The electron affinity of Y is 30 kJ/mol. Xe has no positive electron affinity: its atomic anion is unbound. What is the electron affinity of B? It is 27 kJ/mol. What is the electron affinity of Au? It is 223 kJ/mol. Sr's electron affinity is 5.0 kJ/mol.